Calculated properties

Task: estimate the CHGNet 0.3.0 (machine-learned potential) result for rocksalt barium sulphide (under biaxial strain of -1.6% in the (110) plane).
Answer: cell volume per atom 32.8 Å³ per atom
In the lab, unstrained BaS (Fm-3m) shows a volume of 32.58 Å³/atom (diffraction).

Task: estimate the r²SCAN0 result for cubic perovskite cesium magnesium trichloride.
Answer: cell volume per atom 25.9 Å³ per atom

Task: estimate the r²SCAN+rVV10 result for UZrO5 (Cmcm).
Answer: cell volume per atom 14.0 Å³ per atom

Q: What does LDA give for NaCa2N (P63/mmc)?
A: The cell volume per atom is 24.7 Å³ per atom.

Q: What does PBE give for sulvanite-type copper tantalum selenide (P-43m)?
A: The cell volume per atom is 23.5 Å³ per atom.

Task: estimate the WC result for MAX-phase Ti₂AlN.
Answer: cell volume per atom 12.9 Å³ per atom

Q: What does SevenNet-l3i5 (machine-learned potential) give for NbZrO4 (Pmn21)?
A: The cell volume per atom is 12.8 Å³ per atom.

Q: What does r2SCAN give for trigonal Ti₂Hg₅C (P-3m1)?
A: The cell volume per atom is 19.0 Å³ per atom.

Task: estimate the PBE result for α-calcium.
Answer: cell volume per atom 40.1 Å³ per atom
Measurements on it find a volume of 43.63 Å³/atom (299 K, diffraction).

Task: estimate the PBE result for monoclinic ordered Sn₀.₅Ge₀.₅O₂ (P2₁/c).
Answer: cell volume per atom 11.1 Å³ per atom

Q: What does PET-OMAD-S (machine-learned potential) give for cubic scandium mononitride?
A: The cell volume per atom is 11.1 Å³ per atom.
In the lab, it shows a volume of 11.46 Å³/atom (diffraction).

Q: What does r2SCAN give for tetragonal calcium fluoride (P4₂/mnm) (ISPIN = 1)?
A: The cell volume per atom is 15.8 Å³ per atom.
In the lab, CaF2 (Fm-3m) shows a volume of 13.59 Å³/atom (diffraction).